Computed values

Q: What does r2SCAN + spin-orbit coupling give for holes in La2WN4 in Fddd?
A: The peak thermoelectric power factor per relaxation time at 300 K is 20 ×10¹⁰ W/(m K² s), the peak thermoelectric power factor per relaxation time at 600 K is 37 ×10¹⁰ W/(m K² s) and the peak thermoelectric power factor per relaxation time at 900 K is 43 ×10¹⁰ W/(m K² s).

Task: estimate the DFT-HSE06 result for SrCd4O5 in I4/m.
Answer: theoretical smallest valence-to-conduction band separation at the same k-point 2.27 eV and theoretical band gap with SOC 1.64 eV

Task: estimate the rVV10 result for α-CF4 in C2/c (at 2 GPa) (remark: without LO-TO splitting).
Answer: highest optical phonon frequency at Γ 1219 cm^-1

Q: What does DFT-HSE06 give for monoclinic CsCaTiCl₆ in C2, #5?
A: The magnitude of the largest Ti magnetic moment within atomic spheres is 0.83 Bohr magnetons.

Q: What does r2SCAN with HSE06 band edges give for Er(Mg) in antifluorite magnesium methanide (at the chemical potential limit most favorable to the defect)?
A: The formation energy (charge +1, Fermi level at VBM) is -0.14 eV and the formation energy (charge 0, Fermi level at VBM) is 1.25 eV.

Task: estimate the DFT-r2SCAN result for BaCaRh2In4 in Amm2.
Answer: second-order elastic constant C11 94.5 GPa, second-order elastic constant C12 75.7 GPa, second-order elastic constant C13 34.0 GPa, second-order elastic constant C22 90.0 GPa, second-order elastic constant C23 37.7 GPa and second-order elastic constant C33 64.4 GPa

Task: estimate the DFT-HSE06 result for orthorhombic tritin tetraoxide in Pca2₁, #29.
Answer: theoretical band-gap energy 1.6 eV
In experiments on Sn3O4 (phase not stated), the optical gap is 2.62 eV (hydrothermally grown microspheres).

Q: What does r2SCAN+rVV10 shifted to the HSE06 gap give for Ag4SBr2 in P21/m?
A: The theoretical excess of the optical onset over the energy gap is 0.55 eV, the E_onset (direct absorption, α = 10/μm) is 2.82 eV, the optical absorption coefficient for vertical transitions at a wavelength of 589 nm is 0.00 per μm and the maximum theoretical PV efficiency for a 0.5-micrometer-thick absorber (direct absorption only) is 13.1 %.

Task: estimate the r2SCAN+rVV10 result for Sc12Ir3Br16 in P-1.
Answer: second-order elastic constant C11 87.5 GPa, second-order elastic constant C12 8.5 GPa, second-order elastic constant C13 10.7 GPa, second-order elastic constant C22 21.9 GPa, second-order elastic constant C23 6.5 GPa and second-order elastic constant C33 23.6 GPa

Q: What does DFT-r2SCAN give for KAgHfF6 in P312?
A: The V/N is 18 Å3/atom.

Q: What does DFT-r2SCAN give for orthorhombic rhodium(III) fluoride in Pnma, #62?
A: The V/N is 12 Å3/atom.
As measured, RhF3 (R-3c) has a volume of 11.64 Å³/atom (diffraction).

Task: estimate the r2SCAN+rVV10 with HSE06 band edges result for tetragonal InGaAs₂(112) [zincblende (110)] covered by rhombohedral B₆P(10-11).
Answer: valence band step from the substrate to the film -0.923 eV and conduction band step from the substrate to the film 1.72 eV

Q: What does DFT-r2SCAN give for tetragonal MnNi₄ (1 0 1) in I4/m, #87 (top layer Ni, then Ni and Ni)?
A: The vacuum work function is 4.4 eV.

Q: What does DFT-r2SCAN give for rhombohedral CaPdCu₂Ga₄ in R-3m, #166?
A: The Ca 3d projected DOS at the Fermi level (states/eV per Ca atom) is 0.31, the Pd 4d projected DOS at the Fermi level (states/eV per Pd atom) is 0.24, the Cu 3d projected DOS at the Fermi level (states/eV per Cu atom) is 0.094, the Ga 4s projected DOS at the Fermi level (states/eV per Ga atom) is 0.043 and the Ga 4p projected DOS at the Fermi level (states/eV per Ga atom) is 0.35.

Task: estimate the PET-OMAD-S (machine-learned potential) result for trigonal HgSn₂Se₂Te in P3m1, #156.
Answer: frequency of the lowest Γ-point optical mode (negative values denote imaginary frequencies) 56.06 cm^-1

Q: What does r2SCANh give for MgCdZn2S4 in I-42m?
A: The magnetic moment is 0.0 μB per atom.

Q: What does DFT-r2SCAN give for Ru2GaAl in P4/mmm?
A: The plasma frequency is 7.29 eV, the Fermi velocity vF (rms) is 5.78 ×10⁵ m/s, the ρλ is 6.13 ×10⁻¹⁶ Ω m², the ħω_p,min is 7.06 eV, the largest intraband plasma frequency is 7.40 eV and the electrical resistivity times electron mean free path (ρ·λ) for transport along the best axis is 5.97 ×10⁻¹⁶ Ω m².

Q: What does LDA (VWN) give for trigonal RuTeF in P3m1, #156?
A: The density of states within about 0.2 eV of the Fermi energy is 0.872 states/eV per atom, the average electron speed at the Fermi level is 1.653 10⁵ m/s, the spin polarization near the Fermi level is -67.08 % and the max. atomic spin moment ms is 0.802 Bohr magnetons.

Task: estimate the DFT-r2SCAN result for tetragonal La₂Cu₃InGa₄ in P-4m2, #115.
Answer: Ga 4p projected DOS at the Fermi level (states/eV per Ga atom) 0.34

Task: estimate the DFT-PBEsol result for hexagonal Cd₃PtGa₃Ge₂ in P-62m, #189 (remark: doubtful).
Answer: density of states within about 0.2 eV of the Fermi energy 0.442 states/eV per atom

Q: What does DFT-r2SCAN give for monoclinic Sr₂Pd₂Ge in C2/c, #15?
A: The CIE L* is 79, the a* is -1, the colour coordinate b* is 8 and the C*ab is 8.

Q: What does r2SCAN+rVV10 give for triclinic C₁₂H₁₂BF₂N₃O in P-1, #2?
A: The ∂Eg/∂p is -94.2 meV/GPa, the theoretical bandgap volume deformation potential αV is 1.25 eV, the theoretical change in the smallest direct energy gap per unit volumetric strain is 1.18 eV and the bulk modulus is 13.3 GPa.

Task: estimate the r2SCAN+U+rVV10 result for CdCl2-type nickelous iodide (T/K = 300).
Answer: phonon frequency at 50% of cumulative κ_lat (grain size 100 nm) 60 cm^-1 and phonon frequency at 90% of cumulative κ_lat (grain size 100 nm) 95 cm^-1

Q: What does DFT-PBEsol give for orthorhombic EuIn₂ in Imma, #74?
A: The bulk modulus is 44 GPa.